PET-OMAD-S (machine-learned potential) gives ZnTe (F$\bar{4}$3m) (remark: without LO-TO splitting) a top zone-centre optical mode of 184 cm^-1. Experiment gives ZnTe (F-43m) a highest zone-centre phonon of 177 cm⁻¹ (zinc blende, single crystal, 300 K, off-resonance Raman).
rev-vdW-DF2 predicts that Pt2Al2Si (P-3m1) has a calculated bandgap of 0.00 eV.
an optimally tuned hybrid (PBE-based) gives Pb$_{2}$ZnWO$_{6}$ (R3) an optimally tuned α$_{SR}$ of 18.9 % and a ⟨r²⟩ − ⟨r⟩² of the Wannier function used for tuning of 1.44 Å².
B3LYP gives YGaN2 (R-3m) a calculated bandgap of 3.14 eV.
GGA-PBEsol predicts that scheelite-type BaMoO4 (I41/a) has a cell length a of 5.576 Å, a c of 12.61 Å, a ρ$_{calc}$ of 5.036 g cm⁻³, a mean nearest-neighbour (NN) spacing of 1.932 Å and a Mo–neighbour distance averaged over the 4 closest atoms of 1.776 Å. Experimentally, BaMoO4 (I41/a) has a = 5.58, c = 12.821 Å (scheelite) and a density of 4.975 g/cm³ (scheelite).
r²SCAN predicts that YMgPt$_{2}$ (Fm$\bar{3}$m) has a ρ$_{calc}$ of 11.17 g cm⁻³, a signed distance to the hull of all other phases (positive above) of 73 meV/atom, a cohesive energy of the solid of 5.36 eV per atom and a density of states at the Fermi level of 0.46 per eV per atom.
r²SCAN gives TiSiO$_{4}$ (Cmmm) an aggregate shear-wave velocity V$_{S}$ of 6.151 km s⁻¹ and a Θ$_{D}$ (elastic) of 973.5 K.
PBEsol+DMFT at 600 K, paramagnetic gives MgFeMoO$_{4}$ (Imma) (double counting: following, kelvin: 600) a PM-phase electronic gap within DMFT of 1.0 eV, a max. long-lived local moment m$_{z}$ (DMFT, PM phase) of 4.8 μ_B and a highest DMFT-calculated instantaneous local moment along the quantization axis of 4.78 μ_B.
r2SCAN+rVV10 predicts that NaPaKr$_{2}$Cl$_{6}$ (Fm$\bar{3}$m) has a magnetic moment per atom of 0.00 μB per atom.
r²SCAN gives BaZr(BO3)2 (R-3) a V/N of 13.2 Å³ per atom. Measurements on BaZr(BO3)2 (R3c) find a volume of 13.07 Å³/atom (diffraction).
PET-OMAD-S (machine-learned potential) predicts that MgZnTe$_{2}$ (P$\bar{4}$m2) has a bulk modulus of 41 GPa.
r²SCAN gives NbCo$_{3}$Rh$_{6}$ (C2/m) a magnetic moment per atom of 0.88 μB per atom.